Calculated properties

Crystal, Space group, Case, Theory, Remark, Result, measured
Sr₂AgZn₃, "Cm, No. 8", -, r²SCAN, -, average partial charge on strontium by Bader partitioning 1.31 e; average partial charge on silver by Bader partitioning -0.90 e; average partial charge on zinc by Bader partitioning -0.57 e, -
arsenopyrite-type RhP₂, "P2₁/c, No. 14", "selenium substituting for phosphorus, reduced coordinates (0.34, 0.62, 0.13), position 4e", r2SCAN with HSE06 band edges, further charges may be stable, (1+/0) donor level above the valence band 0.78 eV; (1+/0) donor level below the conduction band 0.04 eV, -
LaSi3, P63/mmc, -, r²SCAN, -, R(450 nm) 59 %; R(550 nm) 64 %; R(633 nm) 63 %; R(650 nm) 62 %, -
TiNbVSn, "F-43m, No. 216", -, r²SCAN, -, C_abs/V of a small sphere in water (400–700 nm) 7.6 μm²/μm³; C_abs/V of a small sphere in water (700–1350 nm) 3.8 μm²/μm³, -
La₂Si₂O₇, "C2/m, No. 12", p-type transport, r2SCAN+SOC, -, maximum PF/τ at 300 K 14 ×10¹⁰ W/(m K² s); maximum PF/τ at 600 K 19 ×10¹⁰ W/(m K² s); maximum PF/τ at 900 K 20 ×10¹⁰ W/(m K² s), -
ordered Hg₀.₅Cd₀.₅Te₀.₂S₀.₈, "Pmc2₁, No. 26", -, HSE, -, calculated Eg^dir 0.78 eV, -
IrF₄, "Fdd2, No. 43", -, r²SCAN, -, single-crystal elastic constant C44 19.6 GPa; single-crystal elastic constant C55 10.9 GPa; single-crystal elastic constant C66 42.7 GPa, -
Pb(111)/berlinite-type GaPO₄(01−12) interface, -, -, r2SCAN+rVV10, this method failed a lab check: a work of adhesion's change between two substrates, W_sep 0.49 J m-2; work of adhesion Wad (at most 2γ_metal) 0.49 J m-2; Young–Dupré contact angle 86 degrees, -
CsKSnF₄, "I4mm, No. 107", -, r2SCAN+rVV10, -, formation energy from the elements -2.7 eV/atom, -
ordered MgW₀.₅Mo₀.₅N₂, "P-6m2, No. 187", -, r²SCAN, -, single-crystal elastic constant C11 599 GPa; single-crystal elastic constant C12 170 GPa; single-crystal elastic constant C13 89.1 GPa; single-crystal elastic constant C33 560 GPa; single-crystal elastic constant C44 183 GPa, -
La4InGe3, Pmm2, -, r²SCAN, -, magnetic moment 0.0 μB/atom, -
WPd₅Te, "P4/mmm, No. 123", -, MACE-MPA-0 (machine-learned potential), -, formation energy from the elements -0.1 eV/atom, -
K3Li2RhF9, P-3m1, -, r²SCAN, -, energy above hull (E_hull) 21 meV atom⁻¹; cohesive energy per atom 3.96 eV/atom; theoretical density 3.34 g/cm³, -
AgPbSeF, "P4/nmm, No. 129", +2% (001) biaxial strain, GGA-PBEsol, -, harmonic mean of the directional hole effective masses 0.472 m0; strain energy Es 3.604 meV atom⁻¹; half-trace of the in-plane stress tensor (compression negative) 1.455 GPa, -
Cs2LiScAt6, Fm-3m, -, r2SCAN+rVV10, -, average partial charge on cesium by Bader partitioning 0.83 e; average partial charge on lithium by Bader partitioning 0.90 e; average partial charge on scandium by Bader partitioning 1.74 e; average partial charge on astatine by Bader partitioning -0.72 e, -
Ba3Ag2Zn4, C2/m, "(001) surface, 8.9 Å film", BEEF-vdW, -, mean density of states in a window of roughly ±0.2 eV centred on EF 0.741 states/eV per atom, -
PdCu₃Ga₈, "Pm-3m, No. 221", -, r²SCAN, -, single-crystal elastic constant C11 122 GPa; single-crystal elastic constant C12 83.2 GPa; single-crystal elastic constant C44 44.5 GPa, -
LiSbO3, Pnna, -, harmonic phonons in HSE06 (as a correction to r2SCAN's), -, ⟨ωph⟩ (HSE06) 402 cm^-1; zero-point vibrational energy calculated with HSE06 74.7 meV atom⁻¹; wavenumber of the softest cell-doubling phonon with the HSE06 hybrid functional (negative when imaginary) 68 cm^-1; highest phonon wavenumber from the HSE06 hybrid functional 808 cm^-1; HSE06 rms displacement of O along one axis at 0 K 0.0537 Å; HSE06-calculated mean force constant of the oxygen sublattice 252 N/m, -
YCoRuGe₂ (100), "I-4m2, No. 119", film thickness 4.0 Å, r²SCAN, doubtful, workfunction 4.3 eV, -
BaAgIn, "C2/m, No. 12", -, r²SCAN, -, Fermi-level density of states 0.43 per eV per atom, -
BiSe₂, "C2/m, No. 12", -, r2SCAN+rVV10, -, single-crystal elastic constant C11 83.5 GPa; single-crystal elastic constant C12 40.8 GPa; single-crystal elastic constant C13 27.0 GPa; single-crystal elastic constant C22 56.4 GPa; single-crystal elastic constant C23 39.9 GPa; single-crystal elastic constant C33 70.8 GPa, -
Hf₂₅Zr₆FeC₃₂, "Pm-3m, No. 221", -, GGA-PBEsol, -, V/N 12 A^3/atom, -
Sc₄CoPd₃Sb₄, "P-43m, No. 215", "double counting: fixed, bands: pbesol, kelvin: 600", PBEsol+DMFT at 600 K with a fixed double counting, -, magnetic-ion contribution to the states at the poorer edge of the DMFT gap (0 if there is no gap or a wide band sets it) 0.00 %, -
Sr₃Fe₃SbSi₂O₁₄, "P321, No. 150", -, r2SCAN+U, -, saturation magnetisation μ_0M_s 0.19 T, -
fct CoPt, -, [001] axis strained uniaxially by +0.5%, r²SCAN, -, magnetic moment 1.2 μB/atom, unstrained CoPt (P4/mmm): net moment 1.2 μB/atom
ordered Ba₀.₅Ca₀.₅NbO₃, "Pmn2₁, No. 31", -, r²SCAN, -, "lowest plasma energy Ep over electric-field directions 4.12 eV; principal plasma energy ratio ħω_p,mid/ħω_p,max 0.98; solar-weighted absorptance of a planar surface 43 %; daylight transmittance at a film thickness of 10 nm 95 %; plasmonic FOM (−Re ε/Im ε) at 633 nm 1.55; reflectivity at 633 nm 56 %", -
RbBa₂IrO₄, "I4/mmm, No. 139", -, r²SCAN, -, calculated Eg 0.6 eV, -
ThZnAsN, "P6₃mc, No. 186", -, r²SCAN, -, modulus of rigidity 53 GPa; elastic modulus (E) 137 GPa, -
SrZrN2, R-3m, "(10-14) surface, ending in N over SrZr, from the bulk band edges", r²SCAN, -, VBM depth below vacuum 3.0 eV, -
NbPtAl2, P4/mmm, "+1.5% uniaxial strain along [001], other dimensions held", HSE, -, lowest Γ-point phonon frequency excluding acoustic modes (imaginary reported as negative) 88.53 cm^-1, -
Ag₂CrO₄, "Fd-3m, No. 227", n-type carriers, r2SCAN+SOC, "The undoped crystal's own electrons and holes change the coefficient by 10 μV/K or more up to 10¹⁸ per cm³ at 900 K, and the second set's often at heavier doping and lower temperature too. Those values hang on the gap, and on giving electrons and holes the same relaxation time. r2SCAN usually makes a gap too narrow. HSE06 gives these bands a gap of 2.42 eV", "Seebeck coefficient (1e+18 cm⁻³ doping, 300 K) -737 μV/K; Seebeck coefficient (1e+19 cm⁻³ doping, 300 K) -539 μV/K; Seebeck coefficient (1e+20 cm⁻³ doping, 300 K) -345 μV/K; Seebeck coefficient (1e+21 cm⁻³ doping, 300 K) -171 μV/K", -
Cs₂RbTaS₂Se₂, "Fmm2, No. 42", -, DFT-LDA, -, V/N 34 A^3/atom, -